Calculated properties

| Crystal | Symmetry | Case | lab value | Theory | Result |
|---|---|---|---|---|---|
| Sr2Ca3Pd2 | C2/m | - | - | DFT-r2SCAN | hyperbolic bandwidth 0.00 eV; average interband dielectric loss factor ε″ over the 800–2500 nm band 36 |
| MgAgAs-type LuNiSb | - | temperature: 300 | thermal conductivity = 5.9 W/(m K) (polycrystal, 300 K, less the electrons' part, laser flash) | Boltzmann equation in r²SCAN | average lattice thermal conductivity at 300 K from the Boltzmann transport equation with r2SCAN 11.21 W m⁻¹ K⁻¹; minimum over directions of the lattice thermal conductivity κl at 300 K from r2SCAN Boltzmann transport 11.21 W m⁻¹ K⁻¹; ratio of maximum to minimum directional lattice thermal conductivity at 300 K from the Boltzmann transport equation with the r2SCAN functional 1.00; mean relative phonon linewidth at 300 K (BTE, r2SCAN) 0.78 %; off-diagonal fraction κOD/κL at 300 K (BTE, r2SCAN) 0.49 % |
| BaCo2P2 | I4/mmm | - | - | DFT-r2SCAN | bulk modulus B 89 GPa |
| YPtIn5 | P4/mmm | - | - | DFT-r2SCAN | G 29.2 GPa; Young modulus 77.6 GPa; negative ratio of transverse to axial strain 0.33; density ρ 8.72 g/cm3; modulus of hydrostatic compression 76.3 GPa; universal elastic anisotropy index 0.42 |